Simulation summary

orthorhombic CoSO4 (Cmcm) was studied in r2SCAN+U, where its isochoric heat capacity (50 K) equals 13.8 J/(mol K), its isochoric heat capacity (100 K) equals 41.4 J/(mol K), its isochoric heat capacity (200 K) equals 76.2 J/(mol K), its isochoric heat capacity (298 K) equals 97.2 J/(mol K), its isochoric heat capacity (600 K) equals 128.4 J/(mol K) and its isochoric heat capacity (1000 K) equals 141.0 J/(mol K). Experiment gives it a heat capacity of 103 J/(mol K) (298.15 K, low-temperature calorimetry by Weller). Within DFT-r2SCAN, monoclinic Li4(O2)9 (P21/c) is found to have an isochoric heat capacity (50 K) of 183 J/(mol K), an isochoric heat capacity (100 K) of 301 J/(mol K), an isochoric heat capacity (200 K) of 400 J/(mol K), an isochoric heat capacity (298 K) of 440 J/(mol K), an isochoric heat capacity (600 K) of 497 J/(mol K) and an isochoric heat capacity (1000 K) of 526 J/(mol K). trigonal Nb3ICl7 (P3m1) was studied in r2SCAN+rVV10, where its isochoric heat capacity (50 K) equals 58 J/(mol K), its isochoric heat capacity (100 K) equals 147 J/(mol K), its isochoric heat capacity (200 K) equals 227 J/(mol K), its isochoric heat capacity (298 K) equals 251 J/(mol K), its isochoric heat capacity (600 K) equals 268 J/(mol K) and its isochoric heat capacity (1000 K) equals 272 J/(mol K). Within DFT-r2SCAN, triclinic AgGeF6 (P-1) is found to have an isochoric heat capacity (50 K) of 37.6 J/(mol K), an isochoric heat capacity (100 K) of 80.0 J/(mol K), an isochoric heat capacity (200 K) of 136.0 J/(mol K), an isochoric heat capacity (298 K) of 163.2 J/(mol K), an isochoric heat capacity (600 K) of 188.8 J/(mol K) and an isochoric heat capacity (1000 K) of 195.2 J/(mol K). tetragonal YAgCr2O8 (I-4m2) was studied in DFT-r2SCAN, where its isochoric heat capacity (50 K) equals 53 J/(mol K), its isochoric heat capacity (100 K) equals 116 J/(mol K), its isochoric heat capacity (200 K) equals 187 J/(mol K), its isochoric heat capacity (298 K) equals 223 J/(mol K), its isochoric heat capacity (600 K) equals 271 J/(mol K) and its isochoric heat capacity (1000 K) equals 288 J/(mol K). Within DFT-r2SCAN, orthorhombic Dy2S3 (Pnma) is found to have an isochoric heat capacity (50 K) of 31.5 J/(mol K), an isochoric heat capacity (100 K) of 71.0 J/(mol K), an isochoric heat capacity (200 K) of 105.0 J/(mol K), an isochoric heat capacity (298 K) of 115.0 J/(mol K), an isochoric heat capacity (600 K) of 122.0 J/(mol K) and an isochoric heat capacity (1000 K) of 124.0 J/(mol K). Within DFT-r2SCAN, trigonal AgZnIrF6 (P-31c) is found to have an isochoric heat capacity (50 K) of 53.1 J/(mol K), an isochoric heat capacity (100 K) of 104.4 J/(mol K), an isochoric heat capacity (200 K) of 164.7 J/(mol K), an isochoric heat capacity (298 K) of 191.7 J/(mol K), an isochoric heat capacity (600 K) of 215.1 J/(mol K) and an isochoric heat capacity (1000 K) of 221.4 J/(mol K). Within DFT-r2SCAN, cubic Sc4Ir7Si6 (Im-3m) is found to have an isochoric heat capacity (50 K) of 90 J/(mol K), an isochoric heat capacity (100 K) of 216 J/(mol K), an isochoric heat capacity (200 K) of 338 J/(mol K), an isochoric heat capacity (298 K) of 381 J/(mol K), an isochoric heat capacity (600 K) of 413 J/(mol K) and an isochoric heat capacity (1000 K) of 420 J/(mol K). Pd2GeO6 (C2/m) was studied in r2SCAN+rVV10, where its isochoric heat capacity (50 K) equals 15.3 J/(mol K), its isochoric heat capacity (100 K) equals 44.1 J/(mol K), its isochoric heat capacity (200 K) equals 110.7 J/(mol K), its isochoric heat capacity (298 K) equals 155.7 J/(mol K), its isochoric heat capacity (600 K) equals 203.4 J/(mol K) and its isochoric heat capacity (1000 K) equals 216.0 J/(mol K). Within r2SCAN+U, triclinic NdVO3 (P-1) is found to have an isochoric heat capacity (50 K) of 14.0 J/(mol K), an isochoric heat capacity (100 K) of 38.5 J/(mol K), an isochoric heat capacity (200 K) of 78.0 J/(mol K), an isochoric heat capacity (298 K) of 98.0 J/(mol K), an isochoric heat capacity (600 K) of 117.0 J/(mol K) and an isochoric heat capacity (1000 K) of 121.5 J/(mol K). Within DFT-r2SCAN, cubic Zn4P6N12Te (I-43m) is found to have an isochoric heat capacity (50 K) of 44 J/(mol K), an isochoric heat capacity (100 K) of 126 J/(mol K), an isochoric heat capacity (200 K) of 255 J/(mol K), an isochoric heat capacity (298 K) of 345 J/(mol K), an isochoric heat capacity (600 K) of 483 J/(mol K) and an isochoric heat capacity (1000 K) of 536 J/(mol K). spinel MgGa2O4 was studied in DFT-r2SCAN, where its isochoric heat capacity (50 K) equals 9.8 J/(mol K), its isochoric heat capacity (100 K) equals 39.2 J/(mol K), its isochoric heat capacity (200 K) equals 96.6 J/(mol K), its isochoric heat capacity (298 K) equals 128.8 J/(mol K), its isochoric heat capacity (600 K) equals 160.3 J/(mol K) and its isochoric heat capacity (1000 K) equals 169.4 J/(mol K). GaSi3C3N (Pm) was studied in DFT-r2SCAN, where its isochoric heat capacity (50 K) equals 4.8 J/(mol K), its isochoric heat capacity (100 K) equals 25.6 J/(mol K), its isochoric heat capacity (200 K) equals 74.4 J/(mol K), its isochoric heat capacity (298 K) equals 113.6 J/(mol K), its isochoric heat capacity (600 K) equals 168.8 J/(mol K) and its isochoric heat capacity (1000 K) equals 187.2 J/(mol K). Within r2SCAN+rVV10, TaS3 (P21/m) is found to have an isochoric heat capacity (50 K) of 14.8 J/(mol K), an isochoric heat capacity (100 K) of 42.4 J/(mol K), an isochoric heat capacity (200 K) of 76.0 J/(mol K), an isochoric heat capacity (298 K) of 87.6 J/(mol K), an isochoric heat capacity (600 K) of 96.4 J/(mol K) and an isochoric heat capacity (1000 K) of 98.4 J/(mol K). orthorhombic BeSnN2 (Pna21) was studied in DFT-r2SCAN, where its isochoric heat capacity (50 K) equals 7.2 J/(mol K), its isochoric heat capacity (100 K) equals 19.2 J/(mol K), its isochoric heat capacity (200 K) equals 44.4 J/(mol K), its isochoric heat capacity (298 K) equals 64.4 J/(mol K), its isochoric heat capacity (600 K) equals 88.4 J/(mol K) and its isochoric heat capacity (1000 K) equals 95.2 J/(mol K). monoclinic BaTeO4 (P21/c) was studied in DFT-r2SCAN, where its isochoric heat capacity (50 K) equals 27.0 J/(mol K), its isochoric heat capacity (100 K) equals 55.2 J/(mol K), its isochoric heat capacity (200 K) equals 92.4 J/(mol K), its isochoric heat capacity (298 K) equals 114.6 J/(mol K), its isochoric heat capacity (600 K) equals 138.6 J/(mol K) and its isochoric heat capacity (1000 K) equals 145.2 J/(mol K). hexagonal La2Zn6Ge3 (P-62m) was studied in DFT-r2SCAN, where its isochoric heat capacity (50 K) equals 104 J/(mol K), its isochoric heat capacity (100 K) equals 199 J/(mol K), its isochoric heat capacity (200 K) equals 251 J/(mol K), its isochoric heat capacity (298 K) equals 264 J/(mol K), its isochoric heat capacity (600 K) equals 272 J/(mol K) and its isochoric heat capacity (1000 K) equals 274 J/(mol K). rhombohedral BaAl2O(BO3)2 (R32) was studied in DFT-r2SCAN, where its isochoric heat capacity (50 K) equals 42 J/(mol K), its isochoric heat capacity (100 K) equals 85 J/(mol K), its isochoric heat capacity (200 K) equals 146 J/(mol K), its isochoric heat capacity (298 K) equals 187 J/(mol K), its isochoric heat capacity (600 K) equals 251 J/(mol K) and its isochoric heat capacity (1000 K) equals 278 J/(mol K). monoclinic CdV2O6 (C2/m) was studied in DFT-r2SCAN, where its isochoric heat capacity (50 K) equals 32.4 J/(mol K), its isochoric heat capacity (100 K) equals 75.6 J/(mol K), its isochoric heat capacity (200 K) equals 133.2 J/(mol K), its isochoric heat capacity (298 K) equals 164.7 J/(mol K), its isochoric heat capacity (600 K) equals 203.4 J/(mol K) and its isochoric heat capacity (1000 K) equals 216.0 J/(mol K). Within DFT-r2SCAN, wurtzite GeSi (P63mc) is found to have an isochoric heat capacity (50 K) of 8.6 J/(mol K), an isochoric heat capacity (100 K) of 20.8 J/(mol K), an isochoric heat capacity (200 K) of 36.4 J/(mol K), an isochoric heat capacity (298 K) of 42.8 J/(mol K), an isochoric heat capacity (600 K) of 48.0 J/(mol K) and an isochoric heat capacity (1000 K) of 49.2 J/(mol K). cubic Pd5Se8 (F-43m) was studied in DFT-r2SCAN, where its isochoric heat capacity (50 K) equals 99 J/(mol K), its isochoric heat capacity (100 K) equals 213 J/(mol K), its isochoric heat capacity (200 K) equals 289 J/(mol K), its isochoric heat capacity (298 K) equals 307 J/(mol K), its isochoric heat capacity (600 K) equals 320 J/(mol K) and its isochoric heat capacity (1000 K) equals 322 J/(mol K). Within DFT-r2SCAN, tetragonal CuMg14AlO16 (P4/mmm) is found to have an isochoric heat capacity (50 K) of 29 J/(mol K), an isochoric heat capacity (100 K) of 154 J/(mol K), an isochoric heat capacity (200 K) of 438 J/(mol K), an isochoric heat capacity (298 K) of 592 J/(mol K), an isochoric heat capacity (600 K) of 736 J/(mol K) and an isochoric heat capacity (1000 K) of 774 J/(mol K). NaCl-type NdTe was studied in r2SCAN+rVV10, where its isochoric heat capacity (50 K) equals 27.2 J/(mol K), its isochoric heat capacity (100 K) equals 41.4 J/(mol K), its isochoric heat capacity (200 K) equals 47.4 J/(mol K), its isochoric heat capacity (298 K) equals 48.8 J/(mol K), its isochoric heat capacity (600 K) equals 49.6 J/(mol K) and its isochoric heat capacity (1000 K) equals 49.8 J/(mol K). Experimentally, it has a heat capacity of 11.995 cal/(mol K) (298 K). TmTaO4 (P2/c) was studied in DFT-r2SCAN, where its isochoric heat capacity (50 K) equals 19.8 J/(mol K), its isochoric heat capacity (100 K) equals 49.2 J/(mol K), its isochoric heat capacity (200 K) equals 90.0 J/(mol K), its isochoric heat capacity (298 K) equals 112.8 J/(mol K), its isochoric heat capacity (600 K) equals 138.0 J/(mol K) and its isochoric heat capacity (1000 K) equals 145.2 J/(mol K). orthorhombic CaHfS3 (Pnma) was studied in DFT-r2SCAN, where its isochoric heat capacity (50 K) equals 30.5 J/(mol K), its isochoric heat capacity (100 K) equals 70.5 J/(mol K), its isochoric heat capacity (200 K) equals 104.0 J/(mol K), its isochoric heat capacity (298 K) equals 114.5 J/(mol K), its isochoric heat capacity (600 K) equals 122.0 J/(mol K) and its isochoric heat capacity (1000 K) equals 123.5 J/(mol K). Within DFT-r2SCAN, LuBi2O4Br (P4/mmm) is found to have an isochoric heat capacity (50 K) of 53.6 J/(mol K), an isochoric heat capacity (100 K) of 97.6 J/(mol K), an isochoric heat capacity (200 K) of 147.2 J/(mol K), an isochoric heat capacity (298 K) of 170.4 J/(mol K), an isochoric heat capacity (600 K) of 191.2 J/(mol K) and an isochoric heat capacity (1000 K) of 196.8 J/(mol K). Within DFT-r2SCAN, cubic Ba2AuScO6 (Fm-3m) is found to have an isochoric heat capacity (50 K) of 38 J/(mol K), an isochoric heat capacity (100 K) of 100 J/(mol K), an isochoric heat capacity (200 K) of 172 J/(mol K), an isochoric heat capacity (298 K) of 204 J/(mol K), an isochoric heat capacity (600 K) of 236 J/(mol K) and an isochoric heat capacity (1000 K) of 244 J/(mol K). Within r2SCAN+rVV10, orthorhombic Ba2MgSbAs (Cmc21) is found to have an isochoric heat capacity (50 K) of 60.0 J/(mol K), an isochoric heat capacity (100 K) of 97.0 J/(mol K), an isochoric heat capacity (200 K) of 116.0 J/(mol K), an isochoric heat capacity (298 K) of 120.5 J/(mol K), an isochoric heat capacity (600 K) of 123.5 J/(mol K) and an isochoric heat capacity (1000 K) of 124.5 J/(mol K). BaSrNiWO6 (F-43m) was studied in r2SCAN+U, where its isochoric heat capacity (50 K) equals 45 J/(mol K), its isochoric heat capacity (100 K) equals 101 J/(mol K), its isochoric heat capacity (200 K) equals 167 J/(mol K), its isochoric heat capacity (298 K) equals 200 J/(mol K), its isochoric heat capacity (600 K) equals 234 J/(mol K) and its isochoric heat capacity (1000 K) equals 244 J/(mol K). Within r2SCAN+rVV10, triclinic Ag3Cr(NH3)6(CN)6·2H2O (P-1) is found to have an isochoric heat capacity (50 K) of 152 J/(mol K), an isochoric heat capacity (100 K) of 313 J/(mol K), an isochoric heat capacity (200 K) of 506 J/(mol K), an isochoric heat capacity (298 K) of 607 J/(mol K), an isochoric heat capacity (600 K) of 773 J/(mol K) and an isochoric heat capacity (1000 K) of 897 J/(mol K). Within r2SCAN+rVV10, rhombohedral TaSb3S8 (R-3m) is found to have an isochoric heat capacity (50 K) of 80 J/(mol K), an isochoric heat capacity (100 K) of 173 J/(mol K), an isochoric heat capacity (200 K) of 253 J/(mol K), an isochoric heat capacity (298 K) of 277 J/(mol K), an isochoric heat capacity (600 K) of 294 J/(mol K) and an isochoric heat capacity (1000 K) of 298 J/(mol K). Within r2SCAN+U, triclinic MnVF6 (P-1) is found to have an isochoric heat capacity (50 K) of 35.2 J/(mol K), an isochoric heat capacity (100 K) of 84.8 J/(mol K), an isochoric heat capacity (200 K) of 141.6 J/(mol K), an isochoric heat capacity (298 K) of 167.2 J/(mol K), an isochoric heat capacity (600 K) of 189.6 J/(mol K) and an isochoric heat capacity (1000 K) of 196.0 J/(mol K).